Simulation summary

According to r²SCAN+rVV10, Ba3 Pd2 Sb3 [Cmcm, #63] has a bare Drude plasma energy of 2.82 eV, a minimum unscreened plasma energy over polarizations of 1.96 eV, a lowest plasmon energy of 11.16 eV, a solar absorptivity of the opaque material of 61 %, a luminous transmittance of a 10 nm thick film of 47 % and an energy width ΔE of the hyperbolic window of 0.00 eV.
According to r2SCAN, Al3 B4 Eu1 O12 [C2, #5] (for T = 600 K) has a 50% thermal conductivity accumulation frequency of 156 cm-1 and a 90% thermal conductivity accumulation frequency of 425 cm-1.
According to r²SCAN+rVV10, Ac2 Cs2 Pa1 Se6 [C2/m, #12] has a volume magnetization μ$_{0M}$ of 0.027 T.
According to r2SCAN, Pt1 V2 [Fmmm, #69] has a V-site V$_{zz}$ of -0.20 ×10²¹ V/m², a size of the V NMR quadrupolar coupling C$_{Q}$ of 0.253 MHz and a max. NQR freq. (V) of 0.054 MHz.
At the WC level, the (010) surface of Ag2TlAsS4 [I222] (6.8 Å film) shows a surface ionization potential of 5.20 eV.
According to r2SCAN, Pd8 Sb3 [R$\bar{3}$c, #167] has a volume of 16.7 Å³/atom. When it is measured, the volume is 16.37 Å³/atom (diffraction).
According to r2SCAN, BaZn2(AsO4)2 [R-3] has a 4p orbital population per As atom (occupied states) of 1.2, an As 4p-band center vs. VBM (occupied states) of -4.62 eV, a 2p orbital population per O atom (occupied states) of 5.1 and an O 2p-band center vs. VBM (occupied states) of -2.45 eV.
According to r2SCAN, O6 Rb3 Ru2 [R3, #146] has an electron effective mass along c of 23 m_e.
At the r2SCAN level, Sr2Au6ZnSi [R-3m] shows a closest Au–Si contact distance of 2.43 angstrom, a closest Au–Zn contact distance of 2.54 angstrom and a closest Sr–Au contact distance of 3.46 angstrom.
According to r²SCAN+rVV10, Br2 Pd1 S2 Se4 [P$\bar{1}$, #2] has a ΔE(VB1–VB2) of 0.14 eV.
According to r²SCAN+rVV10, Bi1 K1 S2 [R$\bar{3}$m, #166] (for T = 300 K) has an intragrain lattice thermal conductivity along a for a grain size of 100 nm of 2.0 W m⁻¹ K⁻¹, a κ$_{L}$ along b in a single 100 nm grain of 2.0 W m⁻¹ K⁻¹ and a single-grain lattice thermal conductivity κ$_{l}$ (c axis, 100 nm grain) of 1.1 W m⁻¹ K⁻¹.
At the r2SCAN level, double perovskite Sr$_{2}$MgWO$_{6}$ [I4/m, #87] shows a Sr-site V$_{zz}$ of -3.43 ×10²¹ V/m², a Sr quadrupolar asymmetry parameter η$_{Q}$ of 0.00, a size of the Sr NMR quadrupolar coupling C$_{Q}$ of 25.3 MHz, a max. NQR freq. (Sr) of 4.22 MHz, a Mg-site V$_{zz}$ of 0.086 ×10²¹ V/m² and a Mg quadrupolar asymmetry parameter η$_{Q}$ of 0.00.